When Ca3Sb4 [Fdd2] is calculated with DFT-HSE06, the calculated band gap is 0.00 eV.
When rhombohedral AuNi2Sn4 [R-3m, No. 166] is calculated with DFT-r2SCAN, the square root of the c-axis mean-square displacement (MSD) of Ni at 298 K is 0.080 angstrom, the rms displacement of Ni perpendicular to c at 298 K is 0.090 angstrom, the square root of the c-axis mean-square displacement (MSD) of Au at 298 K is 0.075 angstrom, the rms displacement of Au perpendicular to c at 298 K is 0.104 angstrom, the square root of the c-axis mean-square displacement (MSD) of Sn at 298 K is 0.088 angstrom and the rms displacement of Sn perpendicular to c at 298 K is 0.084 angstrom.
When a (-113) slab of triclinic Ba4N4Zr [P-1, No. 2] (terminated by N (out of Ba2ZrN2) over Ba (out of BaN), N (out of BaN), Ba2ZrN (out of Ba2ZrN2) and BaN, from the bulk band edges) is calculated with DFT-HSE06, the valence band maximum below the vacuum level is 2.67 eV.
When monoclinic BaO3S [P21/m, No. 11] is calculated with PET-OMAD-S (machine-learned potential), the volume per atom is 16.1 Å³/atom.
When Ni7PtGa16S32 [C2/m] is calculated with r2SCAN+rVV10, the calculated band gap is 0.45 eV.
When triclinic Ca5Mo2O32Re6 [P-1, No. 2] is calculated with DFT-r2SCAN, the incompressibility is 19 GPa.
We ran r2SCAN+rVV10 with HSE06 band edges on HfSe3(001) covered by AlB2-type YSi2(10-10) (remark: this method failed a lab check: a barrier's change between two metals on one substrate) and found that its n-type SBH is 0.44 eV and its p-type SBH is 0.38 eV.
When SrTiSi3O9 [P-6c2] is calculated with DFT-r2SCAN, the electron effective mass in the ab plane is 38 m_0 and the effective electron mass in the c direction is 2.1 m_0.
We ran DFT-r2SCAN on hexagonal CFO3Tl3 [P63/m, No. 176] and found that its volume per atom is 18.4 Å³/atom. In the lab, CFO3Tl3 (P21/m) shows a volume of 18.27 Å³/atom (diffraction).
When Ba3Mo2O9 [R-3c] is calculated with DFT-r2SCAN, the average second-order on-site IFC of Ba atoms is 84 N/m, the average second-order on-site IFC of Mo atoms is 696 N/m and the average second-order on-site IFC of O atoms is 205 N/m.
When trigonal MnPt3Se7 [P-3, No. 147] is calculated with r2SCAN+rVV10, the density ρ is 8.42 g cm⁻³, the energy relative to competing phases is 52 meV atom⁻¹ and the cohesion energy is 4.18 eV per atom.
When La3Cu2Ga9 [Immm] is calculated with DFT-r2SCAN, the unscreened Drude plasma frequency ħω_p is 3.69 eV, the lowest unscreened intraband plasma energy over electric-field directions is 3.38 eV, the lowest plasmon energy is 13.64 eV, the Q_LSP (−ε′/ε″) at 633 nm is 0.07, the solar energy absorption of an opaque layer is 38 % and the T_lum (film thickness 10 nm) is 17 %.
We ran DFT-PBEsol on orthorhombic Al2AsGa3NP3 [C2221, No. 20] (+1% isotropic strain within the (001) plane) and found that its volume per atom is 18.5 Å³/atom.
We ran DFT-r2SCAN on tetragonal Ge2IrSc2 [P4/mbm, No. 127] and found that its resistivity × MFP, worst axis is 21.3 ×10⁻¹⁶ Ω m².
We ran DFT-HSE06 on orthorhombic Ru3SiSn2 [Cmmm, No. 65] and found that its incompressibility is 221 GPa.
We ran DFT-r2SCAN on Nd3CoGaSe7 [P63] and found that its formation energy per atom is -1.57 eV per atom.